Calculated properties

We ran r2SCAN meta-GGA on trigonal Y2Pd3PtAl2 in P3m1 and found that its average volume per atom is 19 Å^3/atom.
We ran r2SCAN meta-GGA on Nb6GeC3 in P21/m and found that its average volume per atom is 14 Å^3/atom.
We ran r2SCAN meta-GGA on tetragonal ScAg2Zn in I-4m2 and found that its average volume per atom is 17 Å^3/atom.
When HP-clinoenstatite magnesium metasilicate (under biaxial strain of -2.25% in the (001) plane) is calculated with HSE06 hybrid DFT, the average volume per atom is 10 Å^3/atom. Experiment gives unstrained MgSiO3 (Pbca) a volume of 10.39 Å³/atom (diffraction).
We ran vdW-DF on NbMoWReSe8 in Pmm2 and found that its average volume per atom is 23 Å^3/atom.
We ran SCAN on TaMn2 Laves phase and found that its average volume per atom is 14 Å^3/atom. In experiments on it, the volume is 13.26 Å³/atom (diffraction).
When orthorhombic La3Al5 in Cmcm is calculated with r2SCAN meta-GGA, the average volume per atom is 26 Å^3/atom.
When defect chalcopyrite mercury selenogallate is calculated with r2SCAN+rVV10, the average volume per atom is 26 Å^3/atom.
When tetragonal La3AgGa2 in P4/mmm is calculated with r2SCAN meta-GGA, the average volume per atom is 27 Å^3/atom.
We ran r2SCAN meta-GGA on hexagonal W2Be3Si in P63/mmc and found that its average volume per atom is 11 Å^3/atom.
We ran r2SCAN meta-GGA on tetragonal AcRuGeN in P4/nmm and found that its average volume per atom is 18 Å^3/atom.
We ran SevenNet-0 (machine-learned potential) on tetragonal VW4Ge3 in I4/mcm (under biaxial strain of -1.5% in the (001) plane) and found that its average volume per atom is 15 Å^3/atom.
When orthorhombic tin(IV) oxide in Pnma is calculated with r2SCAN+D3(BJ), the average volume per atom is 14 Å^3/atom. In experiments on SnO2 (P42/mnm), the volume is 11.97 Å³/atom (diffraction).
When triclinic Fe9Sn in P-1 is calculated with r2SCAN meta-GGA, the average volume per atom is 13 Å^3/atom.
When hafnium lead carbide MAX phase (under biaxial strain of -0.75% in the (0001) plane) is calculated with HSE06 hybrid DFT, the average volume per atom is 18 Å^3/atom.
When monoclinic Cu2Au3Zn2 in C2/m is calculated with r2SCAN meta-GGA, the average volume per atom is 15 Å^3/atom.
When tetragonal Sc3TiPt12 in P4/mmm is calculated with r2SCAN meta-GGA, the average volume per atom is 16 Å^3/atom.
We ran r2SCAN meta-GGA on orthorhombic Zr3V2Ga6 in Pmmn and found that its average volume per atom is 17 Å^3/atom.
When orthorhombic BaSm2S4 in Pnma is calculated with r2SCAN+rVV10, the average volume per atom is 27 Å^3/atom. In experiments on it, the volume is 26.55 Å³/atom (diffraction).
When monoclinic Au3BiTe4 in C2/m is calculated with HISS, the average volume per atom is 28 Å^3/atom.
When tetragonal Ga7N5P2 in I-4m2 is calculated with r2SCAN meta-GGA, the average volume per atom is 14 Å^3/atom.
When diamond-cubic germanium in Fd-3m is calculated with r2SCAN meta-GGA, the average volume per atom is 23 Å^3/atom. In experiments on it, the volume is 22.63 Å³/atom (diffraction).
We ran PET-OMAD-S (machine-learned potential) on SrSnS2 in P4/mmm and found that its average volume per atom is 25 Å^3/atom.
We ran r2SCAN meta-GGA on orthorhombic TlSrRhF6 in Imma and found that its average volume per atom is 17 Å^3/atom.
We ran rev-vdW-DF2 on monoclinic ordered Al0.25Ga0.75Te0.75Se0.25 in Cm and found that its average volume per atom is 29 Å^3/atom.
We ran r2SCAN meta-GGA on monoclinic ZnPtF5 in C2/c and found that its average volume per atom is 14 Å^3/atom.
We ran r2SCAN meta-GGA on CoZn3 in I4/mmm and found that its average volume per atom is 13 Å^3/atom.
We ran r2SCAN meta-GGA on rhombohedral Ni3InSnSe2 in R-3m and found that its average volume per atom is 17 Å^3/atom.
When cubic MgZr6In in Pm-3 is calculated with r2SCAN meta-GGA, the average volume per atom is 23 Å^3/atom.
When hexagonal Pm2RuGa3 in P63/mmc is calculated with r2SCAN meta-GGA, the average volume per atom is 19 Å^3/atom.
When trigonal RbScSnBr6 in P312 is calculated with r2SCAN+rVV10, the average volume per atom is 37 Å^3/atom.
We ran r2SCAN meta-GGA on rhombohedral LiRhF6 in R-3 and found that its average volume per atom is 12 Å^3/atom. In the lab, LiRhF6 (R-3) shows a volume of 12.33 Å³/atom (diffraction).